First-principles data

rock salt sodium bromide, -1% (110) biaxial strain | WC | average electron effective mass: 0.31 m₀
B2 HgLi | DFT (PBEsol) | B$_0$: 40 GPa
indium aluminum nitride (In$_2$AlN$_3$) [I-4m2] | DFT (PBEsol) | polycrystalline transverse sound velocity: 3.348 km s⁻¹ | elastic Debye temperature θ$_D$: 467.1 K
Mn2TeSe [R3m] | DFT (r2SCAN) | magnetization M: 0.00 μB per atom
Sc-Tc-In compound Sc$_2$TcIn [Fm-3m] | DFT (r2SCAN) | mean atomic volume: 19.2 Å³ per atom
NaCl-type thorium mononitride | r²SCANh | calculated density: 11.89 g/cm3; vs measured: density = 11.9 g/cm³
ordered SnBr$_{0.5}$I$_{1.5}$ [P3m1] | GW (G0W0@PBE) | calculated energy band gap: 2.49 eV
rhombohedral yttrium oxychloride | vdW-DF3-opt2 | calculated band gap of the free-standing monolayer: 4.35 eV
ruthenium vanadium nitride (RuVN$_2$) [P-6m2] | DFT (r2SCAN) | ΔH$_f$: -0.22 eV atom⁻¹
La$_2$SiO$_4$CN$_2$ [P2$_1$/c] | DD-r²SCANH with spin-orbit coupling | minimum direct energy gap less the fundamental gap with the dielectric-dependent hybrid DD-r²SCANH: 0.13 eV
TiAl [I41/amd] | DFT (PBEsol) | mean atomic volume: 15.9 Å³ per atom
LiIrIn2 [Fm-3m] | BLYP | mean atomic volume: 18.7 Å³ per atom; vs measured: volume = 16.88 Å³/atom (diffraction)
potassium bismuth hafnium oxide (KBiHf$_2$O$_6$) [R3] | DFT (r2SCAN) | calculated density: 8.27 g/cm3 | decomposition energy (negative if stable): -2 meV/atom | cohesive energy: 6.17 eV atom⁻¹
RhPtP [F-43m], pair: Pt Rh | a learned potential | energy change ΔE for the most favourable interchange of two atoms with a machine-learned force field: 0.05 eV | ML-potential energy of the most stable other small-cell ordering relative to this one: -1 meV/atom
strontium gallium tin hydride (SrGaSnH) [P3m1], [0001] axis strained uniaxially by +1.5% | HSE06@PBE | calculated lowest direct bandgap: 1.117 eV
cesium bismuth fluoride (CsBi$_2$F$_7$) [P-3m1] | G0W0@r²SCAN (with r²SCAN's spin-orbit coupling added) | calculated spin-orbit-corrected G0W0 minimum direct gap: 6.71 eV | calculated ΔE$_g$ (direct minus fundamental, SOC-corrected G0W0): 0.13 eV